1T-nickel ditelluride was studied in PBE+D3 (remark: D3 may have made this false), where its P-wave velocity equals 3.83 km s⁻¹, its transverse acoustic velocity equals 2.11 km s⁻¹ and its Debye temperature (Θ_D) equals 246 K.
monoclinic zinc tungstate was studied in LAK, where its P-wave velocity equals 5.33 km s⁻¹, its transverse acoustic velocity equals 2.58 km s⁻¹ and its Debye temperature (Θ_D) equals 380 K.
Within r²SCAN+D3, B6LaNi12 [Cmc2_1, #36] is found to have a P-wave velocity of 6.67 km s⁻¹, a transverse acoustic velocity of 3.64 km s⁻¹ and a Debye temperature (Θ_D) of 561 K.
Al5Co2 [P6_3/mmc, #194] was studied in LAK, where its P-wave velocity equals 7.64 km s⁻¹, its transverse acoustic velocity equals 4.57 km s⁻¹ and its Debye temperature (Θ_D) equals 628 K. In the lab, it shows a Debye temperature of 601 K (single crystal, calorimetric, relaxation calorimetry).
Within r²SCAN+rVV10, a-B21.2Y13.5Al7.6O46.2N11.5 (remark: a learned potential made the glass) is found to have a compressional wave velocity of 6.09 km s⁻¹ and a S-wave velocity of 3.12 km s⁻¹.
YAB (YAB) [R32, #155] was studied in rev-vdW-DF2, where its P-wave velocity equals 9.03 km s⁻¹, its transverse acoustic velocity equals 4.69 km s⁻¹ and its Debye temperature (Θ_D) equals 736 K. As measured, it has a Debye temperature of 820 K (calorimetric, approximate, from specific heat at 1.5-25 K).
Cr [Im-3m] was studied in rev-vdW-DF2, where its P-wave velocity equals 7.20 km s⁻¹, its transverse acoustic velocity equals 4.15 km s⁻¹ and its Debye temperature (Θ_D) equals 602 K. In the lab, it shows a longitudinal speed of sound of 6.65 km/s (isotropic), a transverse speed of sound of 4.01 km/s and a Debye temperature of 630 K (compiled low-temperature limit).
Within r²SCAN+rVV10, amorphous Al57B43 oxide (remark: a learned potential made the glass) is found to have a compressional wave velocity of 7.01 km s⁻¹ and a S-wave velocity of 3.90 km s⁻¹.
Within DFT-LDA, Eu2O2(SO4) (europium oxysulfate) [C2/c, #15] is found to have a P-wave velocity of 5.40 km s⁻¹, a transverse acoustic velocity of 2.71 km s⁻¹ and a Debye temperature (Θ_D) of 397 K. Experimentally, Eu2O2(SO4) (C2/c) has a Debye temperature of 360 K (powder, calorimetric, common value for Y, La, Eu compounds, ±50 K).
Within revPBE+D3, YNiC2 [Amm2] is found to have a P-wave velocity of 7.14 km s⁻¹, a transverse acoustic velocity of 4.20 km s⁻¹ and a Debye temperature (Θ_D) of 603 K. When YNiC2 (Cm) is measured, the Debye temperature is 620 K (polycrystal, calorimetric, relaxation calorimetry).
Within r²SCAN+rVV10, In3Ru [P4_2/mnm, #136] is found to have a P-wave velocity of 4.55 km s⁻¹, a transverse acoustic velocity of 2.57 km s⁻¹ and a Debye temperature (Θ_D) of 302 K. In the lab, In3Ru (P42/mnm) shows a Debye temperature of 258 K (single crystal, calorimetric, specific heat).
L21 AlHfPd2 was studied in DFT-LDA, where its P-wave velocity equals 4.32 km s⁻¹, its transverse acoustic velocity equals 1.28 km s⁻¹ and its Debye temperature (Θ_D) equals 173 K. When it is measured, the Debye temperature is 177 K (cubic Heusler, calorimetric, heat capacity).